{"formula": "Ti₄S₅", "sg": "P6₃/mmc, No. 194", "xc": "r2SCAN+rVV10", "mean atomic volume [Å3/atom]": 16.2}
{"formula": "Pt₆AuAl", "sg": "P4/mmm, No. 123", "xc": "r²SCAN", "mean atomic volume [Å3/atom]": 15.3}
{"formula": "C₆H₁₆BrN", "sg": "P2₁, No. 4", "xc": "r2SCAN+rVV10", "mean atomic volume [Å3/atom]": 8.8, "lab value": "volume 9.36 Å³/atom (295 K, diffraction)"}
{"formula": "NiPd₁₂Cu₆", "sg": "R3̄, No. 148", "xc": "r²SCAN", "mean atomic volume [Å3/atom]": 13.8}